First-principles data

Formula  Symmetry  System  experiment  Functional  Remark  Calculated bandgap energy [eV]
CaGe$_{3}$  I4/mmm  -  band gap = 0 eV (a metal, no gap)  r2SCAN  -  0.00
Pt$_{3}$TeS$_{2}$Se$_{3}$  Cm  [010] axis strained uniaxially by -3%  -  HSE06+D3(BJ)  -  0.00
LaMoN3  Pm  -  -  HSE06  -  0.96
Ba$_{2}$GdSbO$_{6}$ double perovskite  -  -  band gap = 4.46 eV (UV-Vis reflectance)  LC-ωPBE  -  11.22
Sr$_{5}$C$_{2}$Te  Cmmm  -  -  r2SCAN  -  0.00
Ca$_{6}$Zn$_{5}$Sn  Immm  -  -  LDA  -  0.00
RbLuCuSe3  Cmcm  -  -  HSE06  -  0.00
Ba$_{2}$AgP  R$\bar{3}$m  -  -  B1WC  -  1.37
Ca$_{2}$GeS$_{4}$  P2$_{1}$/m  [001] axis strained uniaxially by +1.2%  -  revPBE0  -  4.10
Pt$_{2}$CuGa  Pmmm  -  -  PBEsol  -  0.00
YZnP  P-6m2  -  -  HISS  -  0.00
Ga$_{8}$TeSe$_{4}$S$_{3}$  P3m1  -  -  rev-vdW-DF2  doubtful: the gap is so narrow that the bands may be crossed or inverted  0.12
RbB6  Pm-3m  -  -  r2SCAN  -  0.00
Y8MnIn3  P63mc  -  -  r2SCAN  -  0.00
LaSbS$_{3}$  P2$_{1}$/c  -  -  HSE06  -  2.26
ZrPd$_{5}$Ag$_{2}$  I4/mmm  (100) surface plane, 4.0-Å-thick slab  -  EV93  -  0.00
NiMnTeO$_{6}$  P4$_{2}$nm  -  -  r2SCAN+U  -  0.81
AgAlS$_{2}$  P3m1  -2.4% (11$\bar{2}$0) biaxial strain, out-of-plane dimension fixed  unstrained AgAlS2 (I-42d): band gap = 3.13 eV (single crystal, room-temperature gap)  LDA  -  1.66
RbCN  Pmmn  in the KCN lattice  -  LDA  -  4.30
Na$_{2}$LaBiS$_{4}$  P2/m  [100] axis strained uniaxially by +0.5%  -  HSE06  -  2.58
PbSbO2Br  Cmcm  -  PbSbO2Br (alloy, I4/mmm): band gap = 2.67 eV (UV/Vis diffuse reflectance)  HSE06  -  2.83
LaAgS  P4/nmm  -  -  HSE06  -  0.00
Li$_{5}$PS  P6$_{3}$/mmc  -  -  HSE06  -  2.46
YNbN$_{2}$  P6$_{3}$/mmc  -  -  HSE06  -  0.34
Cs$_{3}$Ca$_{2}$PuO$_{6}$  C2/m  -  -  r2SCAN+U  -  2.02
Ca2SrHf2O7  I4/mmm  -  -  r2SCAN+D3(BJ)  -  4.12
In$_{2}$ZrS$_{3}$  P2$_{1}$/m  -  -  r2SCAN+rVV10  -  0.20
Ge$_{24}$PN$_{31}$  R3m  -  -  r2SCANh  -  2.32
Zn$_{2}$Hg$_{3}$STe$_{4}$  Cm  -  -  BLYP  -  0.00
Nd$_{3}$Si$_{2}$S$_{8}$I  C2/c  -  -  HSE06  4f levels left out  3.51
NaLi$_{2}$GdBi$_{2}$  P$\bar{3}$m1  -  -  HSE06  -  0.23
C$_{9}$H$_{13}$N$_{3}$O$_{4}$  P$\bar{1}$  -  -  r2SCAN+rVV10  -  3.18